When NH$_{4}$In$_{2}$Br$_{3}$ (space group P2, #3) is calculated with r2SCAN, the ΔE$_{f}$ is -0.63 eV atom⁻¹.
When ReGa4 (space group Im-3m) is calculated with r2SCAN, the ΔE$_{f}$ is -0.14 eV atom⁻¹.
When YMoO$_{4}$ (space group I4$_{1}$/a, #88) is calculated with r2SCAN, the ΔE$_{f}$ is -2.91 eV atom⁻¹.
When TlCrSe$_{2}$ (space group R-3m, #166) is calculated with r2SCAN, the ΔE$_{f}$ is -0.71 eV atom⁻¹.
When GeV$_{5}$O$_{12}$ (space group Cmmm, #65) is calculated with r2SCAN, the ΔE$_{f}$ is -2.48 eV atom⁻¹.
When CaPdGa$_{2}$ (space group Cmcm, #63) is calculated with r2SCAN, the ΔE$_{f}$ is -0.70 eV atom⁻¹.
We ran r2SCAN+rVV10 on NbO2(ClO2) (space group C2) and found that its ΔE$_{f}$ is -1.54 eV atom⁻¹.
When K$_{3}$Mo$_{2}$O$_{7}$Br (space group P6$_{3}$/mmc, #194) is calculated with r2SCAN+rVV10, the ΔE$_{f}$ is -2.22 eV atom⁻¹.
When AgGdS$_{2}$ (space group I4$_{1}$md, #109) is calculated with r2SCAN+rVV10, the ΔE$_{f}$ is -1.52 eV atom⁻¹.
When Cs$_{2}$NbSCl$_{5}$ (space group I4mm, #107) is calculated with r2SCANh, the ΔE$_{f}$ is -1.89 eV atom⁻¹.
We ran r2SCAN+rVV10 on Pd$_{2}$BiTe (space group P-6m2, #187) and found that its ΔE$_{f}$ is -0.36 eV atom⁻¹.
When AlB2-type NbB$_{2}$ (space group P6/mmm, #191) is calculated with r2SCAN, the ΔE$_{f}$ is -0.76 eV atom⁻¹. Measurements on it find a formation enthalpy of -251 kJ/mol, or -0.8673 eV/atom.
We ran r2SCAN on Eu$_{4}$RhPt$_{3}$ (space group Pmm2, #25) and found that its ΔE$_{f}$ is -0.87 eV atom⁻¹.
When Li$_{2}$MnO$_{2}$ (space group Immm, #71) is calculated with r2SCAN, the ΔE$_{f}$ is -1.95 eV atom⁻¹.
We ran r2SCAN+rVV10 on K$_{2}$SiO$_{3}$ (space group Cmcm, #63) and found that its ΔE$_{f}$ is -2.56 eV atom⁻¹. Experimentally, K2SiO3 (phase not stated) has a formation enthalpy of -1548.1 kJ/mol (single crystal, 298.15 K, HF solution calorimetry).
When BiF3 (space group Fm-3m) is calculated with r2SCAN+rVV10, the ΔE$_{f}$ is -2.47 eV atom⁻¹. When it is measured, the formation enthalpy is -910.4 kJ/mol (cubic, 298 K).
When NaNi$_{2}$O$_{4}$ (space group R-3m, #166) is calculated with r2SCAN, the ΔE$_{f}$ is -1.25 eV atom⁻¹.
We ran r2SCAN on Mg2Ir3Si (space group Cmcm) (no spin) and found that its ΔE$_{f}$ is -0.59 eV atom⁻¹.
We ran r2SCAN+rVV10 on VMoSeS3 (space group P3m1, #156) and found that its ΔE$_{f}$ is -0.97 eV atom⁻¹.
When Pb(OH)2 (space group C2/c) is calculated with r2SCAN+rVV10, the ΔE$_{f}$ is -1.14 eV atom⁻¹. Measurements on Pb(OH)2 (phase not stated) find a formation enthalpy of -515.9 kJ/mol (298 K).
We ran PET-OMAD-S+D3(BJ) (machine-learned potential) on SnGe5C6 (space group P31m) and found that its ΔE$_{f}$ is 0.42 eV atom⁻¹.
When LiOH (space group P2$_{1}$3, #198) is calculated with r2SCAN, the ΔE$_{f}$ is -1.59 eV atom⁻¹. Experimentally, LiOH (P4/nmm) has a formation enthalpy of -487.5 kJ/mol (298 K, reaction-solution calorimetry).
We ran r2SCAN+U on Fe$_{2}$(O$_{2}$)(P$_{2}$O$_{7}$) (space group P-1, #2) and found that its ΔE$_{f}$ is -1.89 eV atom⁻¹.
When W2AlN (space group P63/mmc) is calculated with PBE, the ΔE$_{f}$ is -0.06 eV atom⁻¹.